Calculated properties

With r2SCAN, we obtain for NbFe4Au [No. 216] a cell volume per atom of 14 A^3/atom.
Calculations on RbSm3F10 [No. 225] with r2SCAN yield a shear elastic modulus of 42.3 GPa, an elastic modulus of 110 GPa, a Poisson's ratio ν of 0.30, a crystal density of 5.77 g cm⁻³, a bulk modulus of elasticity of 89.7 GPa and a universal anisotropy index A^U of 0.04.
With PBEsol, harmonic, we obtain for Rh4Zn3Sn [No. 123] (element: Zn) a PBEsol frequency of the lowest zone-center optical mode (imaginary given as negative) of 93 cm⁻¹, an ω_max(Γ) (PBEsol, no NAC) of 250 cm⁻¹, a min ωph(q) over cell-doubling q (PBEsol, < 0 if imaginary) of 68 cm⁻¹, a GGA-PBEsol frequency of the leading phonon instability (negative, 0 if absent) of 0 cm⁻¹, a highest phonon frequency calculated with PBEsol of 263 cm⁻¹ and a PBEsol mean phonon frequency ⟨ω⟩ of 166 cm⁻¹.
With r2SCAN+rVV10, we obtain for Th5OsTe4 [P4/m] an E_f of -0.9 eV atom⁻¹.
Calculations on the BiVO4(010) (C2/c)/ZnPdF6(01-12) (R-3) heterointerface with r2SCAN+rVV10 with HSE06 band edges yield a band offset VBM(film) − VBM(substrate) of 1.68 eV.
Calculations on P63/mmc Be(0001) on F-43m GaN(110) with r2SCAN+rVV10 yield a minimum interfacial distance of 1.69 Å and an interface dipole Δ of 1.09 eV.
With r2SCAN, we obtain for Sc3VO6 [No. 148] an E_f of -3.5 eV atom⁻¹.
Calculations on YCuMg3S5 [No. 58] (ion: Mn2+) with a hybrid's calculation of manganese's light (HSE06 ΔSCF on r2SCAN+U's structure, scaled to measurement) yield a Mn²⁺ emission energy of 1.75 eV.
Calculations on Cs2AgVS4 [No. 70] with r2SCAN+rVV10 yield an average QTAIM atomic volume of Cs of 37.8 Å^3, an average QTAIM atomic volume of Ag of 21.7 Å^3, an average QTAIM atomic volume of V of 9.5 Å^3 and an average QTAIM atomic volume of S of 33.7 Å^3.
With r2SCAN, we obtain for NiGeP3 [No. 9] an ε2^inter(3 eV) of 14 and an ε2^inter(5 eV) of 14.
With r2SCAN, we obtain for ScRuPtAl [Pmmm] a reflectance at 450 nm of 45 %, a reflectance at 550 nm of 55 %, a reflectance at 633 nm of 58 % and a reflectance at 650 nm of 58 %.
Calculations on La4Pb2O [I4/mmm] with r2SCAN yield a crystal density of 7.67 g cm⁻³, a formation energy with respect to competing phases of 37 meV per atom, a cohesive energy per atom of 4.88 eV atom⁻¹ and an electronic density of states at the Fermi level N(EF) of 0.44 per eV per atom.
Calculations on a CaIrSn2(170) slab [No. 63] with r2SCAN yield an electron work function of 3.5 eV.
With r2SCAN+rVV10, we obtain for Ba3InBi [No. 12] a position of the reflectivity dip of 440 nm and a dip reflectivity R_dip of 38 %.
With r2SCAN+rVV10, we obtain for C6H12PN3 [No. 160] a formation energy relative to the convex hull of 231 meV per atom, a cohesive energy per atom of 4.24 eV atom⁻¹ and a crystal density of 1.50 g cm⁻³.
With r2SCAN+rVV10, we obtain for a-Ge15Te40Se45 (at.%) (remark: a learned potential made the glass; its conductivities tend to be high) a Cahill–Pohl κ_min at 300 K of 0.23 W/(m·K), a Cahill-Pohl lower limit to the thermal conductivity at high T of 0.23 W/(m·K), a speed of sound (longitudinal) of 2.09 km s⁻¹ and a shear-wave velocity VS of 1.12 km s⁻¹.
Calculations on WMoF6 [R-3] with r2SCAN+U yield a principal EFG component Vzz at the W site of -3.78 ×10²¹ V/m², a η of the EFG at W of 0.00, a principal EFG component Vzz at the Mo site of -1.24 ×10²¹ V/m², a η of the EFG at Mo of 0.00, a magnitude of e²qQ/h at the Mo site of 0.659 MHz and a highest NQR transition frequency for Mo of 0.198 MHz.
With r2SCAN shifted to the HSE06 gap, we obtain for olivine Lu2ZnS4 a RI (long-wavelength limit) of 2.35, an electronic contribution to the dielectric constant of 5.51, a n at 589 nm of 2.45, a double refraction at long wavelengths of 0.011, a birefringence Δn at 589 nm of 0.015 and a Vd of 17.
With r2SCAN+rVV10, we obtain for a HfO2(011) (Pbca)/Au(111) (Fm-3m) junction (remark: this method missed its lab check) a normal component of the film's electronic dielectric tensor of 4.80.
Calculations on p-type transport in Rb2PdC2 [No. 164] with HSE06 + SOC yield a thermopower at 600 K for a doping level of 1e+18 cm⁻³ of 768 μV K⁻¹, a thermopower at 600 K for a doping level of 1e+19 cm⁻³ of 570 μV K⁻¹, a thermopower at 600 K for a doping level of 1e+20 cm⁻³ of 371 μV K⁻¹ and a thermopower at 600 K for a doping level of 1e+21 cm⁻³ of 173 μV K⁻¹.
Calculations on YPt2Pd [No. 123] with N12 yield a lowest zone-center optical phonon frequency (negative if imaginary) of 112.1 cm⁻¹.
Calculations on KCuVBr5 [No. 15] with r2SCAN + SOC yield a spin-only saturation magnetization μ₀M_s of 0.11 T.
Calculations on double perovskite Sr2TmRuO6 with r2SCAN and HSE06 yield a static dielectric constant κ of 22.
Calculations on BaCoPuO5 [No. 15] with r2SCAN+U yield an average QTAIM atomic volume of Ba of 24.9 Å^3, an average QTAIM atomic volume of Co of 12.0 Å^3, an average QTAIM atomic volume of Pu of 13.9 Å^3 and an average QTAIM atomic volume of O of 15.7 Å^3.
Calculations on Rb3AgTe2 [No. 167] with r2SCAN+rVV10 yield a computed minimum direct energy gap of 2.36 eV and a computed band gap with SOC of 2.13 eV.
With HSE06, we obtain for CsK2VF6 [No. 14] a computed minimum direct energy gap of 3.73 eV.
Calculations on Ca2BN2F [Pnma] with r2SCAN yield an elastic stiffness C44 of 14.2 GPa, an elastic stiffness C55 of 45.1 GPa and an elastic stiffness C66 of 39.0 GPa.
Calculations on amorphous W50B40N10 with r2SCAN (remark: a learned potential made the glass; this method failed its lab check) yield a total thermal conductivity (T = 600 K) of 8.13 W/(m·K).
With r2SCAN, we obtain for MnFe3Co2Ni2 [No. 38] (15 GPa) a DOS within ~0.2 eV of EF of 0.765 states/eV per atom, a spin polarization near the Fermi level of -25.22 % and a max. atomic spin moment ms of 2.924 μ_B.
With r2SCAN+rVV10, we obtain for Ag4BrCl6 [No. 8] a closest Ag–Cl contact distance of 2.45 Å and a closest Ag–Br contact distance of 2.59 Å.
Calculations on NbO2F [Cc] with r2SCAN yield an E_f of -3.1 eV atom⁻¹.
Calculations on a random solid solution of Ca(VxAl1−x)2O4 (x = 0.75) [No. 14] with r2SCAN+U yield an E_f of -2.9 eV atom⁻¹.